Calculated properties

Ca2MgN2 in P21/c, monoclinic; r2SCAN + SOC; r2SCAN band gap with spin-orbit coupling 1.93 eV
Cs2MgZnCl6 in R-3m, rhombohedral; r2SCAN + SOC; r2SCAN band gap with spin-orbit coupling 4.20 eV
C11H12O2S2 in P21, monoclinic; r2SCAN + SOC; r2SCAN band gap with spin-orbit coupling 2.78 eV
Cs2LiIr(CN)6 in Fm-3m, cubic; r2SCAN + SOC; r2SCAN band gap with spin-orbit coupling 5.71 eV
ReTcS4 in P-1; r2SCAN + SOC; r2SCAN band gap with spin-orbit coupling 1.03 eV
K2H7P3O9 in P-1, triclinic; r2SCAN + SOC; r2SCAN band gap with spin-orbit coupling 7.28 eV
C4H12O3P2 in C2/c, monoclinic; r2SCAN + SOC; r2SCAN band gap with spin-orbit coupling 6.29 eV
LiB2AsO6 in R-3, rhombohedral; r2SCAN + SOC; r2SCAN band gap with spin-orbit coupling 4.47 eV
C4H8N3O3P in P21, monoclinic; r2SCAN + SOC; r2SCAN band gap with spin-orbit coupling 2.68 eV
ScNbO4 in Cmmm; r2SCAN + SOC; r2SCAN band gap with spin-orbit coupling 2.58 eV [experiment: ScNbO4 (monoclinic wolframite-type, P2/c): band gap 4.8 eV (powder, UV-vis diffuse reflectance)]
RbK3S2 in Pmc21, orthorhombic; r2SCAN + SOC; r2SCAN band gap with spin-orbit coupling 2.96 eV
C18H21O6P in P1, triclinic; r2SCAN + SOC; r2SCAN band gap with spin-orbit coupling 4.13 eV
Ba3CaPdO6 in R-3c, rhombohedral; r2SCAN + SOC; r2SCAN band gap with spin-orbit coupling 2.18 eV
chalcopyrite ZnSnAs2; r2SCAN + SOC; r2SCAN band gap with spin-orbit coupling 0.29 eV [experiment: band gap 0.7 eV]
InAtBr in Cm; r2SCAN + SOC; r2SCAN band gap with spin-orbit coupling 1.95 eV
CaNb2O6 in Pbcn; r2SCAN + SOC; r2SCAN band gap with spin-orbit coupling 4.22 eV